First-principles data

At the vdW-DF2 level, a neutral Ni vacancy in perovskite KNiF3 (40-site supercell, all Δμ = 0 relative to the elemental phases) (remark: doubtful: it includes the strain energy of another functional's geometry) shows a defect formation energy of 3.62 eV.

At the r²SCAN level, ZrMoC2 in P63/mmc, #194 shows a density of 7.64 g/cm³, an energy above competing phases of 55 meV/atom, a cohesive energy of 7.16 eV/atom and a states at Fermi level of 0.19 per eV per atom.

According to HSE, Au4Ga3Bi3 in P3m1, #156 ((0001) in-plane biaxial strain of -1%) has a calculated band gap of 0.00 eV.

According to r2SCAN+rVV10, melt-quenched amorphous Si0.221B0.324N0.456:H (32 at.% H, density 1.967 g/cm³) (remark: a learned potential made the glass) has a harmonic heat capacity (100 K) of 0.251 J/(g K), a harmonic heat capacity (150 K) of 0.427 J/(g K), a harmonic heat capacity (200 K) of 0.601 J/(g K), a harmonic heat capacity (250 K) of 0.769 J/(g K), a harmonic heat capacity (300 K) of 0.926 J/(g K) and a harmonic heat capacity (400 K) of 1.19 J/(g K).

At the GGA-PBEsol level, Zn2V3MnO8 in R-3m (-1.5% biaxial strain in the (0001) plane) shows a volume of 10.2 Å³/atom.

According to r2SCAN+rVV10, ZrNbTe4 in C2/m, #12 has a unscreened plasma energy of free electrons of 3.36 eV, a least unscreened plasma energy over polarisations of 1.53 eV, a lowest plasmon of 17.63 eV, a sunlight absorbed by an opaque piece of 57 %, a daylight through a 10 nm film of 50 % and a width of hyperbolic range of 0.00 eV.

At the r²SCAN level, KCuNpS3 in Cmcm, #63 (T/K = 300) shows a frequency below which heat is carried (50%) of 48 cm-1 and a frequency below which heat is carried (90%) of 91 cm-1.

At the r²SCAN level, Ni5Cu2Al in I4/mmm, #139 shows an absorption of a small sphere in water (400 to 700 nm) of 17 μm²/μm³ and an absorption of a small sphere in water (700 to 1350 nm) of 3.5 μm²/μm³.

At the r²SCAN level, Sr2Pt2In3 in C2/m, #12 shows an absorption of a small sphere in water (400 to 700 nm) of 23 μm²/μm³ and an absorption of a small sphere in water (700 to 1350 nm) of 6.2 μm²/μm³.

At the r2SCAN+rVV10 level, quartz (SiO2) in P3221, #154 shows an energy of formation of -3.06 eV/atom. Experimentally, it has a formation enthalpy of -910.9 kJ/mol (298 K, Kubaschewski thermochemical tables).

At the r²SCAN level, Li5Ni3N3 in P-62m, #189 shows a nearest neighbours (Ni–N) of 1.72 Å and a nearest neighbours (Li–N) of 2.06 Å.

At the TM level, Cs2AgBiBr6 in Fm-3m (at 2 GPa) shows a volume of 33.3 Å³/atom.

At the r²SCAN level, rutile SnO2 (T/K = 600) shows a lattice thermal conductivity of 20 W/(m K), an isotopically pure lattice thermal conductivity of 20 W/(m K), a lattice thermal conductivity in 100 nm grains of 13 W/(m K), a lattice thermal diffusivity of 6.3 mm²/s, an isochoric heat capacity of 3.14 MJ/(m³ K) and a heat capacity weighted anharmonic linewidth percent of frequency of 1.7.

According to r2SCAN with the coupling to phonons, Ti2Mo3 in I4/mmm, #139 (spin-orbit: if heavy) has a Sommerfeld coefficient γ in r2SCAN, with any correction for spin-orbit coupling of 34.31 mJ/(mol K²).

At the GGA-PBEsol level, Sc2RuFe in P4/mmm, #123 (remark: without LO-TO splitting) shows a top optical phonon of 282 cm-1.

According to r2SCAN+rVV10, LaAgGeTe3 in P21/m, #11 has a mean on site force constant (Ag) of 58 N/m, a mean on site force constant (La) of 84 N/m, a mean on site force constant (Ge) of 47 N/m and a mean on site force constant (Te) of 76 N/m.

According to HSE, ScGaO3 in Pmn21 has an energy of formation of -2.59 eV/atom.

According to r2SCAN+rVV10, SnSbBS4 in P21, #4 has an elastic constant (C44) of 4.2 GPa, an elastic constant (C55) of 12.0 GPa, an elastic constant (C66) of 9.6 GPa, an elastic constant (C15) of -4.1 GPa, an elastic constant (C25) of -0.6 GPa and an elastic constant (C35) of 3.6 GPa.

According to HSE, RhZn2Al6 in P-62m, #189 has a lowest optical phonon at the zone centre (negative if imaginary) of 82.77 cm⁻¹.

At the r²SCAN level, NpIr5P2 in Immm shows a states at the Fermi level of 0.28 per eV per atom.

According to r²SCAN, CaV2O6 in P-31m, #162 has a mean Bader basin volume (Ca) of 12.2 Å³, a mean Bader basin volume (V) of 6.1 Å³ and a mean Bader basin volume (O) of 13.5 Å³.

At the r2SCAN+rVV10 level, Hg2SiTe4 in I-4, #82 (T/K = 300) shows a frequency below which heat is carried (50%) of 18 cm-1 and a frequency below which heat is carried (90%) of 40 cm-1.

According to r2SCAN+rVV10 shifted to the HSE06 gap, Cs6PbCl8 in R-3, #148 has a refractive index at long wavelengths of 1.69, an electronic permittivity of 2.85, a refractive index at 589 nm of 1.72, a birefringence at long wavelengths of 0.003, a birefringence at 589 nm of 0.003 and a Abbe number of 34.

At the HSE06 with spin-orbit coupling where it matters, averaged at 300 K, over all directions level, ordered Na0.5Li0.5Ca2SbO in I4/mmm, #139 (carriers: both) shows a mean hole mass in HSE06 of 0.19 mₑ.